Formula	Space group	Case	Method	Magnetic moment [μB per atom]	measured
FeCaTeO6	No. 163	-	r²SCAN+U	0.44	-
dititanium nitride	No. 164	-	DFT-r2SCAN	0.15	-
Na2TiGeO5	P4/nmm	-	DFT-HSE06	0.00	-
Zr4ScN5	No. 12	-	DFT-r2SCAN	0.00	-
Pt4Fe3Mo	No. 51	-	DFT-r2SCAN	1.19	-
dichromium nitride	No. 162	-	DFT-r2SCAN	0.00	-
cobalt monoboride	No. 62	-	revPBE	0.00	-
Al6Ga2Co	No. 189	-	DFT-r2SCAN	0.00	-
OsReO6	-	sheet, +0.8% biaxial strain in its plane	DFT-PBEsol	0.13	-
RuCoFeSi	No. 216	-	DFT-r2SCAN	1.25	saturation moment per atom = 1.2 μB (5 K, isothermal magnetisation)
Pt2MnZr	No. 139	(100) surface plane, d_slab = 6.0 Å	mBEEF	1.12	-
Ru2VTi3	No. 123	-	DFT-r2SCAN	0.00	-
FeCsO6I	No. 149	P = 5 GPa	DFT-r2SCAN	0.22	-
MoSnHfO6	No. 102	-	DFT-r2SCAN	0.00	-
Ni3CaCs4F12	No. 166	-	r²SCAN+U	0.30	-
Sn2Mg5	No. 136	-	r²SCAN+rVV10	0.00	-